Calculated properties

zinc-blende InP (F-43m) by PBEsol → mean linear thermal expansion coefficient at 300 K 4.428 10⁻⁶/K, mean Grüneisen parameter at 300 K 0.603, heat capacity at constant pressure at 300 K 45.30 J/(mol K), entropy at 298.15 K 64.44 J/(mol K); vs experiment: linear thermal expansion coefficient = 4.5 10⁻⁶/K (cubic), Grüneisen parameter = 0.6 (high-temperature value, thermal expansion), heat capacity = 45.4 J/(mol K) (298.15 K, evaluated compilation), standard entropy = 59.8 J/(mol K) (298.15 K, evaluated compilation)
L12 AuCu3 (Pm-3m) by PET-OMAD-S (machine-learned potential) → mean linear thermal expansion coefficient at 300 K 17.33 10⁻⁶/K, mean Grüneisen parameter at 300 K 2.534, heat capacity at constant pressure at 300 K 99.20 J/(mol K), entropy at 298.15 K 145.36 J/(mol K); vs experiment: linear thermal expansion coefficient = 15.9 10⁻⁶/K (Cu3Au I, ordered, 293 K), heat capacity = 24.5 J/(mol K) for Cu0.75Au0.25 (298.15 K, isothermal calorimetry), standard entropy = 37.15 J/(mol K) for Cu0.75Au0.25 (S(298.15 K) - S(0) from isothermal calorimetry)
Y2ZnCu (Fm-3m) by PET-OMAD-S (machine-learned potential) → mean linear thermal expansion coefficient at 300 K 13.33 10⁻⁶/K, mean Grüneisen parameter at 300 K 1.390, heat capacity at constant pressure at 300 K 98.96 J/(mol K), entropy at 298.15 K 172.60 J/(mol K)
layered LiCoO2 (R-3m) by PET-OMAD-S (machine-learned potential) → mean linear thermal expansion coefficient at 300 K 12.69 10⁻⁶/K, mean Grüneisen parameter at 300 K 1.500, heat capacity at constant pressure at 300 K 73.48 J/(mol K), entropy at 298.15 K 52.76 J/(mol K); vs experiment: linear thermal expansion coefficient = 13 10⁻⁶/K (polycrystal, 95% dense, 323 to 673 K, dilatometry), heat capacity = 71.56 J/(mol K) (298.15 K, adiabatic calorimetry), standard entropy = 52.44 J/(mol K) (298.15 K, adiabatic calorimetry)
Sc4Se3S (Pm-3m) by PET-OMAD-S (machine-learned potential) → mean linear thermal expansion coefficient at 300 K 9.539 10⁻⁶/K, mean Grüneisen parameter at 300 K 1.308, heat capacity at constant pressure at 300 K 187.84 J/(mol K), entropy at 298.15 K 245.20 J/(mol K)
NbVIr6 (Fm-3m) by PBEsol → mean linear thermal expansion coefficient at 300 K 6.402 10⁻⁶/K, mean Grüneisen parameter at 300 K 2.399, heat capacity at constant pressure at 300 K 194.72 J/(mol K), entropy at 298.15 K 264.00 J/(mol K)
SrCa3S4 (Pm-3m) by PET-OMAD-S (machine-learned potential) → mean linear thermal expansion coefficient at 300 K 15.11 10⁻⁶/K, mean Grüneisen parameter at 300 K 1.574, heat capacity at constant pressure at 300 K 190.16 J/(mol K), entropy at 298.15 K 241.84 J/(mol K)
AlB2-type ScB2 by PET-OMAD-S (machine-learned potential) → mean linear thermal expansion coefficient at 300 K 5.330 10⁻⁶/K, mean Grüneisen parameter at 300 K 1.015, heat capacity at constant pressure at 300 K 49.38 J/(mol K), entropy at 298.15 K 34.62 J/(mol K); vs experiment: linear thermal expansion coefficient = 7.1 10⁻⁶/K (293 to 873 K, average over directions)